* L10 FeNi: DFT (r2SCAN) magnetic moment 1.77 μ_B/atom [experiment: Fe0.5Ni0.5 (alloy, Fm-3m): saturation moment per atom 1.69 μB (experimental value quoted from Swartzendruber et al.)]
* Y2Te3 (P21/m): DFT (PBE) magnetic moment 0.00 μ_B/atom
* BeMn3O4 (P-43m): DFT (r2SCAN) magnetic moment 0.00 μ_B/atom
* U4B15 (Amm2): DFT (PBE) magnetic moment 0.00 μ_B/atom